First-principles data

SrLaPSe (space group R3m, No. 160)
functional: MS2
calculated Eg^dir: 1.480 eV

hcp Zn
functional: vdW-DF2
remark: it relaxed far from the starting structure
average volume per atom: 19.6 Å³ per atom
experiment: volume 15.21 Å³/atom (diffraction)

Ba2Sn (space group Pnma, No. 62), temp. 300 K
functional: r2SCAN
cubic force at classical thermal amplitudes (% of harmonic): 21
percentage of the inverse lifetime of heat-carrying phonons due to four-phonon collisions: 10
coherence contribution to lattice thermal conductivity in percent: 15

RbNa3Li12Si4O16 (space group I4/m, No. 87)
functional: HSE06
optical dielectric constant: 2.50
refractive index n: 1.58
n_max − n_min: 0.006
normal-incidence reflectance below the band gap: 0.051
optical polarizability: 29.5 Å³ per formula unit

C6H7NO3S (space group Pca2_1, No. 29)
functional: r²SCAN+rVV10 shifted to the HSE06 gap
RI at 589 nm (along a): 1.62
refractive index along the b axis at 589 nm: 1.70
real part of the refractive index for E ∥ c at 589 nm: 1.81

YAg2In (space group P6_3/mmc, No. 194)
functional: r2SCAN
4d orbital population per Y atom (occupied states): 2.1
DOS-weighted average of E − EF over occupied Y 4d states: -2.22 eV
4d orbital population per Ag atom (occupied states): 9.7
DOS-weighted average of E − EF over occupied Ag 4d states: -5.29 eV
5s orbital population per In atom (occupied states): 1.3
DOS-weighted average of E − EF over occupied In 5s states: -5.95 eV

MgNiP (space group P-6m2, No. 187)
functional: SevenNet-l3i5 (machine-learned potential)
minimum optical phonon frequency ω_min at the Γ point (imaginary modes negative): 165.1 cm^-1

ordered GaAs0.8Sb0.2 (space group Cm, No. 8), substitutional lead impurity at the gallium site (PbGa) (site 2 of 5), sublattice concentration 1/15
functional: vdW-DF
calculated occupied-unoccupied gap: 0.000 eV

HoCrO4 (space group I41/amd)
functional: r²SCAN+U
shear modulus: 53 GPa
Young's modulus of elasticity: 143 GPa

Ti4IrRh (space group P4/mmm, No. 123)
functional: MACE-MPA-0 (machine-learned potential)
minimum optical phonon frequency ω_min at the Γ point (imaginary modes negative): 95.41 cm^-1

Sc2ZrZn(110) surface (space group P4/mmm, No. 123), 9.0 Å thick film
functional: r2SCAN
mean nearest-neighbor separation: 2.863 Å
separation of the film's two opposite outermost atomic planes: 6.803 Å
minimum distance between any two atoms: 2.809 Å

AgO (space group P42/mmc)
functional: PET-OMAD-S (machine-learned potential)
second-order elastic constant C11: 131.7 GPa
second-order elastic constant C12: 81.53 GPa
second-order elastic constant C13: 120.5 GPa
second-order elastic constant C33: 221.3 GPa
second-order elastic constant C44: 1.33 GPa

VMnFeZn (space group F-43m)
functional: MS-PBEl
remark: doubtful
magnetic moment: 0.49 Bohr magnetons per atom

TaNi2Ru (space group P4/mmm, No. 123)
functional: r2SCAN
R at λ = 450 nm: 61 %
R at λ = 550 nm: 65 %
R at λ = 633 nm: 65 %
R at λ = 650 nm: 66 %

CaYPd4In2 (space group P-6m2)
functional: r2SCAN
bulk elastic modulus: 87 GPa

BaMgF4 (space group Cmcm, No. 63), conduction electrons
functional: r²SCAN with spin–orbit coupling
thermoelectric power at 900 K and a carrier density of 1e+18 cm⁻³: -551 μV K⁻¹
thermoelectric power at 900 K and a carrier density of 1e+19 cm⁻³: -354 μV K⁻¹
thermoelectric power at 900 K and a carrier density of 1e+20 cm⁻³: -169 μV K⁻¹

V5Ge3C (space group P6_3/mcm, No. 193)
functional: r2SCAN
ρλ along the worst axis: 30.8 ×10⁻¹⁶ Ω m²

Sr2ZnO3 (space group Pnma, No. 62)
functional: r²SCAN with spin–orbit coupling
spin splitting of the valence band: 0.00 meV
α (VB spin splitting): 0.00 eV Å
spin-splitting energy ΔE (CB): 0.00 meV
spin-splitting coefficient α for conduction electrons: 0.00 eV Å

EuHgSn (space group P6_3mc, No. 186)
functional: r2SCAN
saturation magnetization: 0.99 T
spin polarization at the Fermi level: 65 %

pyrochlore Sc2Si2O7, substitutional cerium impurity at the scandium site (CeSc)
functional: r²SCAN with HSE06 band edges
no. of unpaired e⁻ (charge +1): 0.00
no. of unpaired e⁻ (charge 0): 1

paratellurite (TeO2)
functional: HSE06
calculated Eg: 4.15 eV
experiment: band gap 3.58 eV (powder, 295 K, diffuse reflectance)

ordered CdSnAs0.5P1.5 (space group C2, No. 5), substitutional oxygen impurity at the arsenic site (OAs), at the defect's most favorable μ limit
functional: r²SCAN+rVV10 with HSE06 band edges
remark: further charges may be stable
formation energy ΔEf with the Fermi level at the center of the bandgap: 1.78 eV

K3VS4 (space group Pnma, No. 62)
functional: r²SCAN+rVV10 and r²SCAN
strongest IR peak position: 487 cm^-1
integrated intensity of the strongest infrared absorption band: 507 km/mol
sum of infrared (IR) band intensities: 1903 km/mol
highest infrared-active longitudinal optical mode frequency: 517 cm^-1

F-43m CdTe(110) on P-3m1 ZrSe2(0001)
functional: r²SCAN+rVV10
work of separation (WoS): 0.196 J/m^2
shortest distance across the interface: 3.56 Å
potential step due to the interface dipole: -0.101 eV

Be3Zn2SeTe4 (space group R3m, No. 160), uniaxial ε_[11-20] = -2.25%, ε⊥ = 0
functional: r2SCAN
minimum optical phonon frequency ω_min at the Γ point (imaginary modes negative): 38.46 cm^-1

SrAgScSe3 (space group P2_1/m, No. 11)
functional: r²SCAN with spin–orbit coupling
remark: The undoped crystal's own electrons and holes change the coefficient by 10 μV/K or more up to 10¹⁸ per cm³ at 900 K, and the second set's often at heavier doping and lower temperature too. Those values hang on the gap, and on giving electrons and holes the same relaxation time. r2SCAN usually makes a gap too narrow. HSE06 gives these bands a gap of 1.40 eV
Seebeck coefficient S of the undoped material in its most conductive direction at 600 K: 131 μV K⁻¹
Seebeck coefficient S of the undoped material in its most conductive direction at 900 K: 58 μV K⁻¹
Seebeck coefficient S of the undoped material at 600 K along the axis of second-highest conductivity: -525 μV K⁻¹
Seebeck coefficient S of the undoped material at 900 K along the axis of second-highest conductivity: -414 μV K⁻¹
zero-doping Seebeck coefficient at 600 K in the third most conductive principal direction: 29 μV K⁻¹
zero-doping Seebeck coefficient at 900 K in the third most conductive principal direction: 56 μV K⁻¹

Ba2DyCu4O8 (space group Cmmm)
functional: r2SCAN
average volume per atom: 13.4 Å³ per atom

LaY3O6 (space group C2), (001) surface, ending in YO3 over 2 Y, from the bulk band edges
functional: r2SCAN
CBM depth below vacuum: 0.87 eV

ScAlO3 perovskite (space group Pnma, No. 62)
functional: revTPSS
bulk elastic modulus: 218 GPa
experiment: bulk modulus 218 GPa (isothermal equation of state from diffraction to 5.2 GPa)

Hf2PdPt3 (space group P4mm, No. 99)
functional: r2SCAN
volume-normalised absorption cross-section of a small spherical particle in water over 400–700 nm: 12 μm²/μm³
volume-normalised absorption cross-section of a small spherical particle in water over 700–1350 nm: 6.9 μm²/μm³

Ti4TaOs(010) surface (space group C2/m, No. 12)
functional: r2SCAN
work function φ: 4.51 eV

BaMn(BO3)2 (space group R-3, No. 148), temp. 600 K
functional: r²SCAN+U
median mean free path (MFP) of heat-conducting phonons: 12 nm
median phonon group velocity (heat-carrying modes): 3.2 km/s
median phonon lifetime (heat-carrying modes): 4.6 ps